{"compound": "triclinic C20H10F8O4", "space_group": "P-1", "method": "r²SCAN+SOC", "spin splitting of the valence band [meV]": 0.00, "k-linear spin-splitting coefficient of the valence band [eV Å]": 0.00, "conduction band spin-splitting energy [meV]": 0.00, "spin-splitting strength α in the conduction band [eV Å]": 0.00}
{"compound": "tetragonal AuGe5Se4", "space_group": "I4/mmm", "method": "r2SCAN", "Im ε_inter at ħω = 0.5 eV": 23, "Im ε_inter at ħω = 0.75 eV": 35, "Im ε_inter at ħω = 1 eV": 41, "Im ε_inter at ħω = 1.25 eV": 54, "Im ε_inter at ħω = 1.5 eV": 50, "Im ε_inter at ħω = 2 eV": 48}
{"compound": "cubic FeRh(100)/cubic CdTe(100) stack", "method": "r²SCAN+rVV10", "shortest nearest-neighbour distance across the interface [Å]": 2.58, "interface dipole [eV]": 0.207}
{"compound": "rhombohedral RbSmO2(10-14) grown on tetragonal CuGaS2(110)", "method": "r²SCAN+rVV10 with HSE06 band edges", "remark": "4f levels left out", "valence-band offset (RbSmO2 minus CuGaS2) [eV]": -0.673, "conduction-band offset (RbSmO2 minus CuGaS2) [eV]": 2.03}
{"compound": "monoclinic C2CuN2Se2", "space_group": "C2/m", "system": "pressurized to 2 GPa", "method": "r²SCAN+D4", "remark": "doubtful", "magnetization M [μB per atom]": 0.00}
{"compound": "orthorhombic La2GeB2O8", "space_group": "Pbcn", "method": "r2SCAN", "average volume of lanthanum atoms by Bader partitioning [Å3]": 17.9, "average volume of germanium atoms by Bader partitioning [Å3]": 7.8, "average volume of boron atoms by Bader partitioning [Å3]": 1.2, "average volume of oxygen atoms by Bader partitioning [Å3]": 13.4}
{"compound": "hexagonal Dy-Cu-Pb compound DyCuPb", "space_group": "P6_3mc", "method": "r2SCAN", "Re ε_r at 633 nm wavelength": 11, "optical dielectric constant (imaginary part, 633 nm)": 36}
{"compound": "orthorhombic Ca5Te4Se", "space_group": "Immm", "method": "r²SCAN+rVV10", "CBM effective mass [m0]": 0.39}
{"compound": "monoclinic Zr2TiS6 (zirconium titanium sulfide)", "space_group": "C2/m", "method": "r²SCAN+rVV10", "Ti–S nearest-neighbor distance [Å]": 2.43, "Zr–S nearest-neighbor distance [Å]": 2.54}
{"compound": "monoclinic Mn15CrO32 (manganese chromium oxide)", "space_group": "C2/m", "method": "r²SCAN+U", "μ_Cr [Bohr magnetons]": 1.81}
{"compound": "D022 TaGa3", "system": "positive charge carriers (holes)", "method": "r²SCAN+SOC", "remark": "The undoped crystal's own electrons and holes change the coefficient by 10 μV/K or more up to 10²¹ per cm³ at 300 K, up to 10²¹ at 600 K and up to 10²¹ at 900 K, and the second set's often at heavier doping and lower temperature too. Those values, of which some even have their sign reversed, hang on the overlap, and on giving electrons and holes the same relaxation time. HSE06 gives these bands no gap", "thermopower S with 1e+18 carriers/cm³ at 300 K [μV K⁻¹]": -16, "thermopower S with 1e+19 carriers/cm³ at 300 K [μV K⁻¹]": -16, "thermopower S with 1e+20 carriers/cm³ at 300 K [μV K⁻¹]": -12, "thermopower S with 1e+21 carriers/cm³ at 300 K [μV K⁻¹]": 15}
{"compound": "cubic K4Mg3MnF12 (potassium magnesium manganese fluoride)", "space_group": "Im-3m", "method": "r²SCAN+U", "N_V (300 K) [per cm³]": 3.1e+21, "energy separation to the next valence band of the same spin [eV]": 0.00, "separation of the valence-band edges of the two spin channels [eV]": 2.81}
{"compound": "orthorhombic La-Rh-In compound LaRhIn2", "space_group": "Cmcm", "method": "r2SCAN", "Im ε_inter at ħω = 0.5 eV": 42, "Im ε_inter at ħω = 0.75 eV": 32, "Im ε_inter at ħω = 1 eV": 19, "Im ε_inter at ħω = 1.25 eV": 17, "Im ε_inter at ħω = 1.5 eV": 17, "Im ε_inter at ħω = 2 eV": 22}
{"compound": "Al2CS", "space_group": "P-4m2", "system": "at 300 K", "method": "r2SCAN", "lattice contribution to the thermal conductivity [W m-1 K-1]": 93, "lattice thermal conductivity κ_l in the absence of isotopic disorder [W m-1 K-1]": 95, "lattice thermal conductivity at a grain size of 100 nm [W m-1 K-1]": 40, "phononic thermal diffusivity [mm²/s]": 47, "C_V [MJ/(m³ K)]": 1.99, "heat-capacity-weighted anharmonic phonon linewidth as a percentage of frequency": 0.29}
{"compound": "BaZnBe2O4", "space_group": "P-62c", "method": "r2SCAN", "electron effective mass for density of states calculations [m0]": 0.60, "N_c at 300 K [per cm³]": 1.2e+19, "energy separation between the two lowest conduction bands [eV]": 0.25, "hole effective mass [m0]": 1.5, "hole density-of-states effective mass [m0]": 2.3, "N_V (300 K) [per cm³]": 8.7e+19}
{"compound": "monoclinic ErMoO4Cl", "space_group": "C2/m", "system": "Cl on the O site, on the 8j site with fractional coordinates 0.2, 0.31, 0.15", "method": "r²SCAN with HSE06 band edges", "remark": "further charges may be stable", "emission FWHM at 300 K for hole capture in charge state 0 [eV]": 0.65}
{"compound": "cubic Nb3Sn", "method": "vdW-DF-cx", "bulk modulus B_0 [GPa]": 177, "lab value": "bulk modulus 160 GPa (300 K)"}
{"compound": "hexagonal Zn2Mo3O8 (zinc molybdenum oxide)", "space_group": "P6_3mc", "system": "positive charge carriers (holes)", "method": "HSE06+SOC", "remark": "The holes are so heavy that they may hop rather than move in bands, which the calculation assumes", "thermopower S with 1e+18 carriers/cm³ at 900 K [μV K⁻¹]": 876, "thermopower S with 1e+19 carriers/cm³ at 900 K [μV K⁻¹]": 678, "thermopower S with 1e+20 carriers/cm³ at 900 K [μV K⁻¹]": 480, "thermopower S with 1e+21 carriers/cm³ at 900 K [μV K⁻¹]": 280}
{"compound": "amorphous GeO2", "system": "interstitial N, mean over sites", "method": "HSE06", "remark": "this method missed its lab check; a learned potential made the glass", "E_vert(+1→0) referenced to the valence band maximum [eV]": 4.06, "vertical charge transition level below the CBM, charge +1 to 0 [eV]": 1.16, "E_vert(0→+1) referenced to the valence band maximum [eV]": 0.48, "vertical charge transition level below the CBM, charge 0 to +1 [eV]": 4.74, "E_vert(-1→0) referenced to the valence band maximum [eV]": 1.65, "vertical charge transition level below the CBM, charge -1 to 0 [eV]": 3.57}
{"compound": "Sc2Pd3Al9", "space_group": "C2/c", "method": "r2SCAN", "slope of ln(magnetic moment) vs. ln(volume)": 2.07, "bulk modulus [GPa]": 118}
{"compound": "rhombohedral Y8Ge3Se4S", "space_group": "R-3m", "method": "r2SCAN", "remark": "metallic, and in good metals electrons carry most of the heat", "B/G": 1.47, "longitudinal sound velocity [km s⁻¹]": 5.16, "sound velocity v_T (shear mode) [km s⁻¹]": 3.08, "average sound velocity [km s⁻¹]": 3.41, "Θ_D [K]": 350, "minimum phonon thermal conductivity [W m-1 K-1]": 0.75}
{"compound": "orthorhombic InAlSe3 (indium aluminum selenide)", "space_group": "Cmc2_1", "method": "r²SCAN+rVV10 and r²SCAN", "remark": "signs depend on the cell's orientation", "piezoelectric coefficient e15 [C/m2]": 0.09, "piezoelectric coefficient e24 [C/m2]": 0.04, "piezoelectric coefficient e31 [C/m2]": 0.04, "piezoelectric coefficient e32 [C/m2]": 0.01, "piezoelectric coefficient e33 [C/m2]": -0.28}
{"compound": "tetragonal Sr-Pd-Au-Bi compound Sr2PdAu3Bi4", "space_group": "P-4m2", "method": "r²SCAN+rVV10", "maximum ρλ over the transport axes [×10⁻¹⁶ Ω m²]": 47.2}
{"compound": "2H-VSe2", "method": "r²SCAN+rVV10", "sliding energy barrier [meV/Å^2]": 1.48, "energy barrier for interlayer sliding at the more resistant gap if two exist [meV/Å^2]": 1.48}
{"compound": "anti-K2NiF4-type K4OBr2", "method": "r²SCAN+SOC", "S (undoped, τ ∝ 1/DOS, 900 K) [μV K⁻¹]": -768}
{"compound": "CdSe", "space_group": "P63mc", "system": "holes", "method": "r²SCAN+SOC", "remark": "The undoped crystal's own electrons and holes change the coefficient by 10 μV/K or more up to 10¹⁸ per cm³ at 900 K, and the second set's often at heavier doping and lower temperature too. Those values hang on the gap, and on giving electrons and holes the same relaxation time. r2SCAN usually makes a gap too narrow. HSE06 gives these bands a gap of 1.43 eV", "(PF/τ)_max (300 K) [×10¹⁰ W/(m K² s)]": 5.8, "(PF/τ)_max (600 K) [×10¹⁰ W/(m K² s)]": 13}
{"compound": "orthorhombic Sc-Ni compound Sc2Ni3", "space_group": "Immm", "method": "r2SCAN", "plasma frequency [eV]": 3.71, "root mean square (RMS) electron velocity on the Fermi surface [×10⁵ m/s]": 2.64, "figure of merit ρ_0λ [×10⁻¹⁶ Ω m²]": 10.5, "minimum plasma frequency [eV]": 2.95, "Drude plasma energy (maximum over directions) [eV]": 4.24, "ρλ product along the best axis [×10⁻¹⁶ Ω m²]": 7.81}
{"compound": "monoclinic K2NpSbSe4", "space_group": "P2/m", "method": "r²SCAN+rVV10", "hole eff. mass (b direction) [m0]": 0.32, "m_h* at 7° from [101] [m0]": 15}
{"compound": "olivine-type Ca2SiSe4", "system": "substitutional P impurity at the Si site", "method": "r²SCAN+rVV10 with HSE06 band edges", "emission FWHM at 300 K for hole capture in charge state 0 [eV]": 0.43}
{"compound": "monoclinic Sc-Pt-Sn compound Sc2PtSn", "space_group": "P2_1/m", "method": "r2SCAN", "color coordinate L*": 77, "CIE 1976 a* coordinate": 1, "b* value": 7, "CIELAB chroma C*": 7}
{"compound": "perovskite BiInO3", "space_group": "Pna2_1", "system": "interstitial O, under the most favorable growth conditions for the defect", "method": "r²SCAN with HSE06 band edges", "defect formation energy ΔH_D,q (q = +3, E_F = E_V) [eV]": 0.21, "defect formation energy ΔH_D,q (q = 0, E_F = E_V) [eV]": 2.57, "defect formation energy ΔH_D,q (q = -2, E_F = E_V) [eV]": 5.43}
{"compound": "L12 Zr3In", "method": "r2SCAN", "magnetization M [μB per atom]": 0.00}